DFT results

SnW2O8 (space group P2/c, monoclinic), conduction electrons / HSE06 with spin–orbit coupling / 900 K Seebeck coefficient when doped to 1e+18 carriers per cubic centimeter: -644 μV/K / 900 K Seebeck coefficient when doped to 1e+19 carriers per cubic centimeter: -447 μV/K / 900 K Seebeck coefficient when doped to 1e+20 carriers per cubic centimeter: -256 μV/K / 900 K Seebeck coefficient when doped to 1e+21 carriers per cubic centimeter: -100 μV/K
tetragonal CdSiAs2(110)/cubic InSb(110) heterojunction / r²SCAN+rVV10 with HSE06 band edges / hole barrier from CdSiAs2 into InSb: -0.34 eV / electron barrier from InSb into CdSiAs2: 1.02 eV
amorphous Si74N17H9 at 2.413 g/cm³ / r²SCAN+rVV10 (remark: a learned potential made the glass) / Young modulus: 123.464 GPa / CN_avg: 3.813 / mean nearest-neighbour bond distance: 2.176 Å / per-atom formation energy: -0.082 eV/atom / mean normal stress (positive in compression): 0.198 GPa
Ta4BeB3 (space group Amm2, orthorhombic) / DFT (r2SCAN) / V/N: 12 Å³/atom
CaMg3In2 (space group C2/m, monoclinic) / DFT (r2SCAN) / average Bader volume per Ca atom: 16.1 Å³ / average Bader volume per Mg atom: 11.2 Å³ / average Bader volume per In atom: 50.7 Å³
Na2Sn(C2O4)2 (space group C2/c, monoclinic) / DFT (r2SCAN) / ΔE_hull: 88 meV/atom / E_coh: 5.36 eV/atom / ρ_calc: 3.00 g/cm^3 / formation enthalpy with spin-orbit coupling: -1.453 eV/atom
Pu3Br3Cl5 (space group P-62m, hexagonal) / r²SCAN+rVV10 / NN Pu–Cl separation: 2.79 Å / NN Pu–Br separation: 2.87 Å
SbTe2 (space group P-3m1, trigonal) / r²SCAN+rVV10 / plasma frequency: 4.89 eV / root-mean-square Fermi velocity: 6.37 ×10⁵ m/s / figure of merit ρ0λ: 14.7 ×10⁻¹⁶ Ω m² / lowest free-carrier plasma energy: 4.87 eV / largest principal plasma frequency: 4.93 eV / electrical resistivity times electron mean free path (ρ·λ) for transport along the best axis: 13.4 ×10⁻¹⁶ Ω m²
TiTe2 (space group P63mc, hexagonal) / r²SCAN+rVV10 / V/N: 28 Å³/atom; vs measured: TiTe2 (P-3m1): volume = 26.76 Å³/atom (diffraction)
Ca2MgO3 (space group P-3m1) / hybrid DFT (HSE06) / computed minimum vertical gap between the valence and conduction bands: 6.01 eV
RhAs on 6H-SiC(0001) / DFT (r2SCAN) / specific interfacial energy: 1.06 J m-2
Cs2PaCl6 (space group Fm-3m, cubic) / r²SCAN+rVV10 / spin splitting between the valence band edges: 3.23 eV / conduction band edge splitting ΔEc between spin channels: 0.41 eV